Simulation summary

When Ca2Cu2HfS5 (space group C2/m) is calculated with r2SCAN, the cohesive energy including spin-orbit coupling is 4.85 eV atom⁻¹.
When a film of hexagonal MoN (11-20) on hexagonal MoS2 (0001) is calculated with r2SCAN+rVV10 with HSE06 band edges (remark: this method failed a lab check: a barrier's change between two metals on one substrate), the n-type SBH is 0.45 eV and the p-type SBH is 1.00 eV.
We ran r2SCAN+rVV10 on K2W6Se3S3 (space group P-3) and found that its formation enthalpy is -0.7 eV atom⁻¹.
When 3R-TaS2 (space group R3m) is calculated with r2SCAN+rVV10, the volume per atom is 20 A^3/atom. When TaS2 (Fmm2) is measured, the volume is 35.06 Å³/atom (diffraction).